Computed values

| Formula | Space group | Method | Mn²⁺ emission energy [eV] |
|---|---|---|---|
| double perovskite Ca2ZnTeO6 | - | a hybrid's calculation of manganese's light (HSE06 ΔSCF on r2SCAN+U's structure, scaled to measurement) | 1.89 |
| TlMgCl3 | Pnma | a hybrid's calculation of manganese's light (HSE06 ΔSCF on r2SCAN+U's structure, scaled to measurement) | 1.95 |